First-principles data

SnCa3Se4 in P4/mmm, no. 123, -2.4% (001) biaxial strain / HSE06 / lattice constant a 4.117 Å / length of lattice vector c 12.07 Å / crystal density 4.504 g/cm³ / mean nearest-neighbor separation 2.911 Å / shortest Se–X distance (X in the first shell) 2.911 Å / d_max from Se to its first coordination shell 3.038 Å
Cu2HgSiTe3Se in Cm / r2SCAN+rVV10 / energy above the ground-state hull 23 meV per atom / cohesive energy per atom 3.18 eV/atom / crystal density 6.49 g/cm³ / formation energy with SOC -0.170 eV/atom
Ir2CoCr in Pmm2, no. 25 / r2SCAN / Cr spin moment magnitude (with SOC) 2.23 μ_B / Co spin moment magnitude (with SOC) 1.87 μ_B / Ir spin moment magnitude (with SOC) 0.43 μ_B / net μ_spin (SOC) 0.27 μB per formula unit
CaLaCuTeS2 in Cmcm / r2SCAN+rVV10 / average atomic basin volume of calcium from Bader analysis 14.8 Å3 / average atomic basin volume of lanthanum from Bader analysis 21.5 Å3 / average atomic basin volume of copper from Bader analysis 14.6 Å3 / average atomic basin volume of tellurium from Bader analysis 41.2 Å3 / average atomic basin volume of sulfur from Bader analysis 32.3 Å3
tetragonal zircon bismuth vanadate / HSE06 / mean atomic volume 14 Å³ per atom [observed: volume 14.63 Å³/atom (diffraction)]
CrV3S6 in P6322 / r2SCAN / magnetization 0.21 T / spin polarization ratio at the Fermi level 53 %
Mg4Y3S8 in C2/m, no. 12 / r2SCAN / visible light transmittance of a 10 nm film 92 % / bandwidth of hyperbolic dispersion 0.48 eV / ⟨ε2^inter⟩ (800–2500 nm) 0.31
FeMoTa2 in P4/mmm, no. 123 / PBEsol / Poisson's ratio (Hill) 0.343 / speed of sound (longitudinal, polycrystalline) 4.999 km/s / S-wave velocity of the polycrystalline material 2.444 km/s / elastic-constant Debye temperature TD 330.4 K